Simulation summary

Calculations on Ti3Nb2B6 [Cmmm] with r2SCAN meta-GGA yield a V/N of 10.3 Å³ per atom.

With HSE06 hybrid DFT, we obtain for C5Sn3 [R3m] a V/N of 13.7 Å³ per atom.

With r2SCAN meta-GGA, we obtain for ordered LaP0.25Sb0.25As0.5 [Cmmm] a V/N of 30.6 Å³ per atom.

With PET-OMat-S (machine-learned potential), we obtain for Fe3Ni5 [R-3m] (+1.6% (0001) biaxial strain) a V/N of 11.4 Å³ per atom.

Calculations on SrNbNO2 [I4cm] with PET-OMAD-S (machine-learned potential) yield a V/N of 13.1 Å³ per atom.

Calculations on ZrGeTe [P4/nmm] with r²SCAN+D4 yield a V/N of 23.1 Å³ per atom. In experiments on it, the volume is 21.42 Å³/atom (diffraction).

Calculations on Cu3Be [P4/mmm] with r2SCAN meta-GGA yield a V/N of 10.5 Å³ per atom.

Calculations on Ac2PdHg [Amm2] with r2SCAN meta-GGA yield a V/N of 31.2 Å³ per atom.